DFT results

calcium sulfide (100) [Fm-3m] on an alumina(100) [C2/m] substrate was studied in r2SCAN+rVV10, where its interfacial work of separation equals 0.366 J/m², its smallest cross-interface atomic separation equals 2.94 Å and its interfacial dipole energy equals 0.292 eV.
Within r2SCAN with the coupling to phonons, Tm4BS3 [Cmmm] is found to have a r2SCAN electronic specific heat coefficient γ, including any spin-orbit correction of 5.12 mJ/(mol K²).
Within DFT-HSE06, NaLiCrO4 [I-4, tetragonal] is found to have a calculated minimum direct band gap of 4.689 eV.
Within DFT-r2SCAN, Ti3MnRu2 [P4/mmm, tetragonal] is found to have a net spin moment of 0.0 Bohr magnetons per atom.
Mg2Co3As [R-3m, rhombohedral] was studied in DFT-r2SCAN (remark: metallic, and in good metals electrons carry most of the heat), where its B/G ratio equals 1.61, its longitudinal wave speed cL equals 5.97 km/s, its shear-wave speed cs equals 3.47 km/s, its average sound speed v_avg equals 3.85 km/s, its θ_Debye equals 481 K and its κL,min equals 1.3 W/m·K.
Within r2SCAN+rVV10 with HSE06 band edges, Fe on Sn's site in MgSnSb2 [I-42d] (in the growth that favours it most) is found to have an E_form (EF at midgap) of 1.50 eV.
NaTi2Cl6 [C2/m, monoclinic] was studied in r2SCAN+U, where its valence band effective density of states Nv at 300 K equals 8.3e+20 cm⁻³, its spacing between the uppermost valence band and the next one of like spin equals 0.39 eV and its separation of the valence-band edges of the two spin channels equals 2.71 eV.
Within r2SCAN+rVV10, a HgCdTe2(110) slab [Pmn21, orthorhombic] (HgCdTe2-terminated, with HgCdTe2 beneath) is found to have a specific surface energy of 0.3 J/m².
Zr3IrCu2Al3 [P-62m, hexagonal] was studied in DFT-r2SCAN, where its first-neighbor distance r(Cu–Al) equals 2.52 Å, its first-neighbor distance r(Ir–Al) equals 2.60 Å and its first-neighbor distance r(Zr–Ir) equals 2.74 Å.
Within r2SCAN with HSE06 band edges, a substitutional Eu impurity at the Sr site (Eu_Sr) in strontium thioaluminate [Fddd, orthorhombic] (at (0.12, 0.12, 0.12), Wyckoff 8a) is found to have a number of unpaired electrons (q = +1) of 6 and a number of unpaired electrons (q = 0) of 7.
Within DFT-r2SCAN, Zr8Ti [I4/mmm] is found to have a spectral position of the reflectivity minimum of 480 nm and a reflectivity at the bottom of the spectral dip of 52 %.
Sr2NpZrO6 [C2/m, monoclinic] was studied in DFT-r2SCAN, where its hull distance equals 23 meV/atom, its cohesive energy (E_coh) equals 6.56 eV atom⁻¹, its density ρ equals 6.66 g cm⁻³ and its E_form (SOC) equals -3.477 eV atom⁻¹.
YBi2SbTe6 [C2/m, monoclinic] was studied in r2SCAN+rVV10, where its heat of formation equals -0.5 eV atom⁻¹.
Within WC, Ba2LaBiO6 [C2/m, monoclinic] (-4.5% uniaxial deformation along [010]) is found to have a calculated energy gap of 2.4 eV. Measurements on unstrained Ba2LaBiO6 (C2/m) find a band gap of 1.6 eV (optical absorption).
Within DFT-r2SCAN, Y3MnNi8 [R3m] is found to have a principal component of the electric field gradient at the manganese site of -0.90 ×10²¹ V/m², an EFG asymmetry parameter η at the Mn site of 0.00, a magnitude of e²qQ/h at the Mn site of 7.19 MHz and a highest ν_NQR(Mn) of 2.16 MHz.
Within r2SCAN+rVV10, RbAg2AsS4 [P3121, trigonal] is found to have a calculated energy gap of 1.4 eV.